Formula, Symmetry, Case, Method, Remark, Result, measured
infinite-layer LaNiO2, -, -, revPBE+D3, -, orientation-averaged shear modulus G 68.3 GPa; isotropic modulus of elasticity E 178 GPa; orientation-averaged Poisson's ratio 0.304; c11 304 GPa; c12 125 GPa; c13 71.6 GPa, -
SbOF, "P2_1, monoclinic", -, PET-OMat-S+D3(BJ) (machine-learned potential), -, V/N 15.5 Å^3/atom, SbOF (Pnma): volume 16.62 Å³/atom (diffraction)
KCeTiO4, "P4/nmm, tetragonal", -, r2SCAN+U, -, effective mass of electrons 0.98 m_e, -
SrYB12, "Fm-3m, cubic", -, r2SCAN meta-GGA, -, density of states at the Fermi level 0.067 per eV per atom, -
TlGeICl2, Cm, -, r2SCAN+rVV10, -, V/N 33.2 Å^3/atom, -
GaAl3As4, "R3m, rhombohedral", "-2% in-plane biaxial strain, (0001)-oriented (pseudocubic {111})", DFT-LDA, -, theoretical widest DOS gap near the Fermi level E_F 1.122 eV; theoretical gap between the highest occupied and lowest unoccupied levels 1.122 eV, "unstrained Ga0.25Al0.75As (alloy, F-43m): band gap 2.0 eV (300 K, indirect, Schottky barrier photoresponse)"
Mg2Mo3O8, P63mc, -, r2SCANh, -, theoretical minimum direct band gap 2.78 eV; crystallographic density D_x 5.47 g/cm^3; signed distance to the hull of all other phases (positive above) -70 meV atom⁻¹, -
Sc2ZnGa5, Pbam, -, r2SCAN meta-GGA, -, V/N 16.6 Å^3/atom, -
Na2Ca3Al2F14, "I2_13, cubic", -, r2SCAN meta-GGA, -, elastic modulus c11 95.1 GPa; elastic modulus c12 46.0 GPa; elastic modulus c44 32.8 GPa, -
a-Fe62B24Co7Hf7, -, -, r2SCAN meta-GGA, a learned potential made the glass; this method failed its lab check, κ_ph at 300 K 0.78 W m⁻¹ K⁻¹, -
BaPdSi, "P2_13, cubic", (110) surface, r2SCAN meta-GGA, "on (110), with the saddle 0.65 eV below the gas", activation barrier E_a for dissociative adsorption of H2S(g) calculated with the r2SCAN functional 0.00 eV, -
CuCo3S8, R-3, -, r2SCAN meta-GGA, -, magnitude of the Co quadrupole coupling constant 19.2 MHz; highest-frequency Co NQR line 3.69 MHz, -
CaZn2Sb2, Amm2, -, r2SCAN meta-GGA, -, density of states within about 0.4 eV of the Fermi energy 0.110 states/eV per atom, -
RbInMo2O8, Pnma, -, r2SCAN meta-GGA, -, hole mass along the a-axis 3.7 m_e; hole effective mass along the b axis 13 m_e; hole mass parallel to the c-axis 21 m_e, -
Sr2Al3Ge, "Pmm2, orthorhombic", -, r2SCAN meta-GGA, -, "plasma frequency 2.99 eV; RMS Fermi velocity 5.45 ×10⁵ m/s; ρ_0λ product 31.0 ×10⁻¹⁶ Ω m²; ω_p,min 2.83 eV; largest principal plasma frequency 3.12 eV; resistivity scaling figure of merit ρλ for the best axis 28.0 ×10⁻¹⁶ Ω m²", -
K3P6N11, "P4_132, cubic", "V_K center, at (0.38, 0.38, 0.38), Wyckoff 4a", r2SCAN with HSE06 band edges, further charges may be stable, zero-phonon transition energy for electron capture by the q = 0 defect 4.57 eV; lattice relaxation energy for electron capture by the 0 charge state 0.88 eV; mean energy of the phonons coupled to electron capture by a center of charge 0 100 meV; lower bound to the Huang-Rhys S factor for electron capture at a centre in charge state 0 8.8; classical ΔE_b for nonradiative electron capture at charge 0 3.89 eV; PL peak position for radiative electron capture by the 0 charge state 3.69 eV, -